Computed values

CaYTe$_{2}$ (R$\bar{3}$m) by r2SCAN+rVV10 → electric field gradient V$_{zz}$ at Ca -0.01 ×10²¹ V/m², electric field gradient V$_{zz}$ at Y -0.56 ×10²¹ V/m², EFG asymmetry parameter η at the Y site 0.00, electric field gradient V$_{zz}$ at Te 0.41 ×10²¹ V/m², EFG asymmetry parameter η at the Te site 0.00
MgBeS$_{2}$ (Cm), valence-band holes by HSE06 + SOC → absolute Seebeck coefficient S(T = 600 K) at doping level N = 1e+18 cm⁻³ 665 uV/K, absolute Seebeck coefficient S(T = 600 K) at doping level N = 1e+19 cm⁻³ 467 uV/K, absolute Seebeck coefficient S(T = 600 K) at doping level N = 1e+20 cm⁻³ 275 uV/K, absolute Seebeck coefficient S(T = 600 K) at doping level N = 1e+21 cm⁻³ 121 uV/K
Sr2Nb2O7 (Cmc21), -1% uniaxial strain along [100] by r²SCAN → a 3.925 Å, unit-cell edge length b 26.96 Å, lattice parameter c 5.771 Å, volumetric mass density 5.145 g/cm^3, mean nearest-neighbour distance 2.009 Å, minimum distance from Sr to its nearest neighbors 2.463 Å [experiment: Sr2Nb2O7 (Cmc21): a = 3.933, b = 26.726, c = 5.683 Å (diffraction, on the paper's own axes); unstrained Sr2Nb2O7 (Cmc21): density 5.1 g/cm³ (X-ray density)]
La$_{5}$MgAl$_{3}$ (P6$_{3}$/mcm) by r²SCAN → interband imaginary permittivity ε″ at 3 eV 8.0, interband imaginary permittivity ε″ at 5 eV 6.5
Nb$_{4}$FeGe$_{3}$ (I4/mcm) by r²SCAN → density of states at the Fermi level 0.45 per eV per atom
hexagonal Cr$_{2}$AlC (10$\bar{1}$0) grown on half-Heusler LiZnP (110) by r2SCAN+rVV10 → shortest interatomic distance across the interface 2.08 Å, interface dipole potential step ΔV 0.798 eV
BaPt2Sb2 (P4/nmm) by r²SCAN → worst-axis ρ$_{0λ}$ 52.5 ×10⁻¹⁶ Ω m²
La$_{3}$Cu$_{3}$BiSb$_{3}$ (R3c), temperature: 300 by Boltzmann equation in r2SCAN → average κ$_{L}$ at 300 K (BTE, r2SCAN) 2.23 W/m-K, worst-direction phonon thermal conductivity k$_{ph}$ at 300 K (Boltzmann transport, r2SCAN) 2.13 W/m-K, ratio of maximum to minimum directional lattice thermal conductivity at 300 K from the Boltzmann transport equation with the r2SCAN functional 1.14, average phonon broadening relative to mode frequency at 300 K from the BTE with the r2SCAN functional 1.07 %, ratio of coherence conductivity κ$_{c}$ to total lattice thermal conductivity κ$_{L}$ at 300 K (BTE with the r2SCAN functional) 7.59 %
tetragonal CoSn$_{2}$ (110) grown on rhombohedral InSe (0001) by r2SCAN+rVV10 (remark: this method failed a lab check: work of separation) → interface separation energy 0.27 J m⁻²
MnPbAl$_{2}$ (I4/mmm), on the lattice of MnGaAl2 by LDA+SOC → net magnetization 0.4 μB per atom
Na3Cr3GeSe8 (R-3m) by r²SCAN → average chromium spin moment with its induced spin polarisation included 3 μ_B
V$_{3}$Pb (Cmcm) by HISS+SOC → theoretical energy band gap 0.0 eV [experiment: V3Pb (A15, Pm-3n): band gap 0 eV (a metal, no gap)]
La4TcCl5 (C2/m) by r2SCAN+rVV10 → La 5d PDOS at E$_{F}$ (states/eV/La atom) 0.51, La 4f PDOS at E$_{F}$ (states/eV/La atom) 0.057, Tc 4d PDOS at E$_{F}$ (states/eV/Tc atom) 0.51, Cl 3p PDOS at E$_{F}$ (states/eV/Cl atom) 0.015
BaAl2S4 (I422) by GGA-PBEsol → mean atomic volume 25 A^3/atom
BaSrZr$_{2}$O$_{6}$ (Cmmm), valence-band holes by HSE06 + SOC → absolute Seebeck coefficient S(T = 600 K) at doping level N = 1e+18 cm⁻³ 784 uV/K, absolute Seebeck coefficient S(T = 600 K) at doping level N = 1e+19 cm⁻³ 586 uV/K, absolute Seebeck coefficient S(T = 600 K) at doping level N = 1e+20 cm⁻³ 390 uV/K, absolute Seebeck coefficient S(T = 600 K) at doping level N = 1e+21 cm⁻³ 208 uV/K
Zn$_{9}$Ti$_{3}$V$_{4}$N$_{16}$ (P$\bar{4}$) by r²SCAN → theoretical energy band gap 0.0 eV
Ca$_{2}$HfS$_{4}$ (Cmmm) by r²SCAN → C$_{11}$ 75.2 GPa, C$_{12}$ 24.6 GPa, C$_{13}$ 30.2 GPa, C$_{22}$ 99.7 GPa, C$_{23}$ 19.9 GPa, C$_{33}$ 121 GPa
Rb$_{3}$NbF$_{8}$ (P6$_{3}$mc) by r²SCAN → closest Nb–F contact distance 1.95 Å, closest Rb–F contact distance 2.79 Å
NaY(BH$_{4}$)$_{4}$ (sodium yttrium borohydride) (C222$_{1}$) by HSE → theoretical direct gap E$_{g}$^dir 7.30 eV, theoretical band gap in the presence of spin-orbit coupling 7.22 eV
Y2PdAg (P4/mmm), +2% biaxial strain in the (110) plane by HSE → min. optical phonon freq. at Γ (imag. as negative) 70.72 cm^-1
MgPd$_{6}$In (I4mm) by r²SCAN → mean atomic volume 16 A^3/atom
Ni$_{4}$Ge$_{3}$Te (Pmm2) by r²SCAN → density of states at the Fermi energy including spin-orbit interaction 0.62 per eV per atom
TaTiCo$_{6}$ (Pmm2), -2% biaxial strain in the (001) plane by PBEsol+DMFT → maximum dynamically screened moment of a d shell in the paramagnetic state 0.353 μ_B, instantaneous d-shell moment (maximum over sites) 1.616 μ_B, m*/m$_{band}$ 1.573
C$_{8}$H$_{11}$Cl$_{3}$CuN$_{4}$O$_{3}$ (P$\bar{1}$) by r2SCAN+rVV10 → average Bader charge of Cu 1.03 e, average Bader charge of C 0.77 e, average Bader charge of O -1.24 e, average Bader charge of N -1.31 e, average Bader charge of H 0.34 e, average Bader charge of Cl -0.65 e
SrZnO$_{2}$ (strontium zinc oxide) (Pnma), N atom occupying an O lattice site, site 4c at 0.26 0.25 0.46, in the growth that favours it most by r2SCAN with HSE06 band edges → E$_{f}$(q = +1, E$_{F}$ = E$_{VBM}$) 1.44 eV, E$_{f}$(q = 0, E$_{F}$ = E$_{VBM}$) 2.31 eV, E$_{f}$(q = -1, E$_{F}$ = E$_{VBM}$) 4.42 eV
C$_{5}$H$_{7}$FO$_{4}$ (P2$_{1}$/c) by r2SCAN+rVV10 → mean atomic volume 8 A^3/atom [experiment: volume 9.04 Å³/atom (120 K, diffraction)]
Sr$_{2}$C$_{3}$(110) slab (I$\bar{4}$3d) by GGA-PBEsol → surface energy per unit area 0.7 J m⁻²
YGaS3 (Ama2), Ga vacancy by r2SCAN+rVV10 with HSE06 band edges (remark: further charges may be stable) → spectral width of the emission at T = 300 K (e⁻ capture, initial q = 0) 0.50 eV
Y3In3HfSe8 (R-3m) by r2SCAN + SOC (remark: The undoped crystal's own electrons and holes change the coefficient by 10 μV/K or more up to 10¹⁸ per cm³ at 600 K and up to 10¹⁹ at 900 K, and the second set's often at heavier doping and lower temperature too. Those values hang on the gap, and on giving electrons and holes the same relaxation time. r2SCAN usually makes a gap too narrow. HSE06 gives these bands a gap of 0.60 eV) → undoped thermopower S at 300 K with relaxation time inversely proportional to the DOS 534 uV/K, undoped thermopower S at 600 K with relaxation time inversely proportional to the DOS 298 uV/K, undoped thermopower S at 900 K with relaxation time inversely proportional to the DOS 219 uV/K
AgCuZnSnTe$_{4}$(112) slab (I$\bar{4}$) by r²SCAN → surface energy per unit area 0.3 J m⁻²
Fr$_{3}$BiO$_{4}$ (P$\bar{1}$) by r2SCAN+rVV10 → energy above the convex hull 0.0 meV atom⁻¹, volumetric mass density 7.82 g/cm^3, ΔH$_{f}$ (incl. SOC) -1.356 eV per atom
LaBiO$_{4}$ (C2/c), missing O atom, site 8f at 0.16 0.29 0.66 by HSE (remark: further charges may be stable) → (+2/0) CTL above the VBM 1.32 eV, (+2/0) CTL below the CBM 1.13 eV